Formula  Space group  System  observed  Theory  Volume per atom [Å³/atom]
NaGeP  R3m, #160  -  -  DFT (PBEsol)  21.4
L12 Ni3Pt  Pm-3m, #221  -  -  MEAM (force field)  12.0
Au2RhTa  Pmma, #51  -  -  DFT (r2SCAN)  16.8
ordered Mg0.5Zn0.5S  P-4m2, #115  +0.75% biaxial strain in the (001) plane  -  vdW-DF3-opt2  21.2
GaMgRb2Sb2  Ibam, #72  -  -  r2SCAN+rVV10  33.3
SrMo0.25Ru0.75O3  Pm-3m, #221  random alloy  -  r2SCAN+U  12.3
BaTiO3  Amm2  -  volume = 12.87 Å³/atom (diffraction)  PBEsol+D3(BJ)-ATM  12.4
IrCo3Sc2  R-3m, #166  -  -  DFT (PBEsol)  13.7
ordered In0.25Ga0.25Al0.5P  P3m1, #156  -  -  DFT (PBEsol)  21.5
Cu  Fm-3m  -  volume = 11.60 Å³/atom (diffraction)  HSE03  11.9
GeS2  P3121, #152  +0.75% biaxial strain in the (0001) plane  unstrained GeS2 (I-42d): volume = 22.88 Å³/atom (diffraction)  HISS  23.2
Co6RhIr  P-6m2  -  -  DFT (r2SCAN)  11.7
LaSr2F8  Immm, #71  -  -  DFT (r2SCAN)  13.9
NbTaSnO6  Cm, #8  -  -  r2SCAN+rVV10  14.5
Sc3N  R-3c, #167  -  -  SevenNet-0 (machine-learned potential)  18.5
Al2Ga3Zr3  Pmmm, #47  -  -  r2SCAN-L  18.1
SnSb2Se2Te2  I-4m2, #119  -  -  PET-OMat-S (machine-learned potential)  30.6
Pt3NiS4  Fmmm, #69  -  -  DFT (PBEsol)  17.6
AgTi  Pm-3m, #221  -  AgTi (P4/mmm): volume = 17.17 Å³/atom (diffraction)  EAM (force field)  17.9
Pb3GeSe4  R3m, #160  -  -  r2SCAN+rVV10  28.3
Pt3Mg2As  R-3m, #166  -  -  DFT (r2SCAN)  16.8
KBa2Os3O12  R-3m  -  -  DFT (r2SCAN)  14.2
Pt6Sr2Si  C2/m, #12  -1.5% uniaxial strain along [100]  -  DFT (r2SCAN)  18.5
Te3As4  R-3m  -1.5% uniaxial strain along [0001]  -  r2SCAN+D3(BJ)  25.5